First-principles data

Calculations on orthorhombic iron distannide (FeSn2) (Fmmm, orthorhombic) with PBEsol+SOC yield an average DOS within approximately ±0.4 eV of the Fermi level of 0.545 states/eV per atom, a maximum spin magnetic moment on a single atom of 1.658 μ_B and a largest magnitude of the atomic orbital moment μ_L of 0.050 μ_B. Experimentally, FeSn2 (I4/mcm) has an ordered moment of 1.7 μB (for Fe, at 5 K).
Calculations on trigonal NiPTe (P3m1, trigonal) with BEEF-vdW yield an average DOS within approximately ±0.4 eV of the Fermi level of 0.478 states/eV per atom.
With r2SCAN+rVV10, we obtain for tetragonal Ba2RhAgN (P4/mmm, tetragonal) an average DOS within approximately ±0.4 eV of the Fermi level of 0.380 states/eV per atom.
With r2SCAN+rVV10, we obtain for a vanadium atom occupying a Zr lattice site in monoclinic ZrTi2NiSi4 (Pm, monoclinic) (substituted fraction x = 1/4) (remark: doubtful: the average over energy may be far from the value at the Fermi level itself, and can even change the other way) an average DOS within approximately ±0.4 eV of the Fermi level of 0.522 states/eV per atom.
With rev-vdW-DF2, we obtain for Se substituting for Te (site 2 of 5) in La4SbTe7 (P-4m2) (1 in 14) (remark: doubtful) an average DOS within approximately ±0.4 eV of the Fermi level of 0.207 states/eV per atom.
Calculations on a neutral vacancy on the Cu sublattice (site 4 of 5) in orthorhombic SrZrCu10 (Pmmm, orthorhombic) (24-atom host supercell) with BEEF-vdW yield an average DOS within approximately ±0.4 eV of the Fermi level of 0.559 states/eV per atom.
With PBEsol, we obtain for Ag substituting for Ir in MnIrCoGe (F-43m) (1 in 8) an average DOS within approximately ±0.4 eV of the Fermi level of 0.440 states/eV per atom, a spin polarization near the Fermi level of 37.74 %, a total magnetization of the cell of 38.04 μ_B and a maximum spin magnetic moment on a single atom of 3.313 μ_B.
Calculations on rhombohedral Ta2V3Co (R-3m, rhombohedral) with MS-B86bl yield an average DOS within approximately ±0.4 eV of the Fermi level of 1.067 states/eV per atom.
Calculations on rhombohedral NaCa3Ta4N8 (R-3m, rhombohedral) (-1.5% strain applied along the [11-20] axis) with r2SCAN yield an average DOS within approximately ±0.4 eV of the Fermi level of 0.277 states/eV per atom, a strain-induced change in total energy of 3.495 meV/atom and a uniaxial stress (tension positive) of -6.117 GPa.
Calculations on monoclinic NiAg4Al5 (Pm, monoclinic) with HSE06 yield an average DOS within approximately ±0.4 eV of the Fermi level of 0.207 states/eV per atom.
Calculations on Au2AgCd (P4/mmm) with TM yield an average DOS within approximately ±0.4 eV of the Fermi level of 0.286 states/eV per atom.
Calculations on orthorhombic Sr2PdGa3 (Fmmm, orthorhombic) with PBEsol yield an average DOS within approximately ±0.4 eV of the Fermi level of 0.674 states/eV per atom.